Calculated properties

## HfN₄Ti₇ (Imm2, No. 44)
hybrid DFT (HSE06) results
remark: doubtful: it includes the strain energy of another functional's geometry
energy of formation: -1.38 eV per atom

## Ca₂GeMg₂Si (P4mm, No. 99)
r2SCAN+SOC results
remark: The undoped crystal's own electrons and holes change the coefficient by 10 μV/K or more up to 10¹⁸ per cm³ at 300 K, up to 10¹⁹ at 600 K and up to 10²⁰ at 900 K, and the second set's often at heavier doping and lower temperature too. Those values hang on the gap, and on giving electrons and holes the same relaxation time. r2SCAN usually makes a gap too narrow. HSE06 gives these bands a gap of 0.45 eV
undoped Seebeck coefficient (a, 300 K): 94 μV/K
undoped Seebeck coefficient (a, 600 K): 120 μV/K
undoped Seebeck coefficient (a, 900 K): 107 μV/K
undoped Seebeck coefficient (c, 300 K): -674 μV/K
undoped Seebeck coefficient (c, 600 K): -470 μV/K
undoped Seebeck coefficient (c, 900 K): -393 μV/K

## In₂Na₂S₆Si (Cc, No. 9)
vdW-DF-cx results
volume: 24.8 Å³ per atom
measured: volume 24.43 Å³/atom (293 K, diffraction)

## BeHf₂N₄Sr (Cmcm, No. 63)
r2SCAN shifted to the HSE06 gap results
calculated onset above band gap: 0.84 eV
onset of direct absorption at 10 per μm: 3.07 eV
direct absorption at 589 nm: 0.033 per μm
efficiency of an ideal solar cell 0.5 μm thick by direct absorption: 9.2 %

## Mo2Al (P-3m1)
DFT (r2SCAN) results
electrons per atom (filled shells, Mo 4d): 5.3
band centre from the Fermi level (filled shells, Mo 4d): -2.64 eV
electrons per atom (filled shells, Al 3p): 2.2
band centre from the Fermi level (filled shells, Al 3p): -3.65 eV

## melt-quenched amorphous Co₈₀W₈P₁₂
DFT (r2SCAN) results
remark: a learned potential made the glass; some cells are partly ordered
density: 9.68 g/cm³

## NO₃Sc₃(010) surface (P2₁/m, No. 11), film 7.8 angstroms in thickness
DFT (LDA) results
calculated band gap: 1.38 eV

## YbMgGe (Pnma)
DFT (r2SCAN) results
volume: 22.3 Å³ per atom

## HgLaOP (P4/nmm, No. 129)
DFT (LDA) results
remark: doubtful: the gap is so narrow that the bands may be inverted
mean electron mass: 0.23 electron masses

## GeO₃Ti (I4/m, No. 87), mobile holes (h⁺)
r2SCAN+U+SOC results
highest power factor over relaxation time (with a coefficient of at least 100 microvolt per K, 300 K): 4.6 ×10¹⁰ W/(m K² s)

## Au₂Se (P4/nmm, No. 129)
r2SCAN+rVV10 results
rms displacement along one axis at 298 K (Au): 0.140 Å
rms displacement along one axis at 298 K (Se): 0.129 Å

## HfSn₂ (P6/mmm, No. 191)
G₀W₀@r2SCAN results
lifetime of electrons at 2 eV by G0W0: 8.01 fs
inelastic mean free path of electrons at 2 eV by G0W0: 6.0 nm
inelastic mean free path of electrons at 5 eV by G0W0: 1.4 nm
lifetime of holes at 2 eV by G0W0: 6.4 fs
inelastic mean free path of holes at 2 eV by G0W0: 4.9 nm

## Sr3CaAu6Ag2 (F222), at 0.5 GPa
DFT (r2SCAN) results
lattice constant a: 7.613 Å
lattice constant b: 9.508 Å
lattice constant c: 16.36 Å
density: 9.535 g/cm³
mean distance to the nearest neighbour: 2.899 Å
shortest distance from Ca to its first shell of neighbours: 3.255 Å

## R-3m B(10-11) on P-3m1 MgBe2N2(0001)
r2SCAN+rVV10 with HSE06 band edges results
valence offset (film less substrate): 2.63 eV
conduction offset (film less substrate): -0.75 eV

## Sc2HfZr2Co2 (P1)
DFT (r2SCAN) results
longest distance from Zr to its first shell of neighbours: 2.793 Å

## lithium metagermanate(110) surface (Cmc2₁, No. 36), LiO termination above LiGeO
DFT (r2SCAN) results
filled surface states above valence top: 0.43 eV
tensile surface stress averaged over directions: 0.0 N/m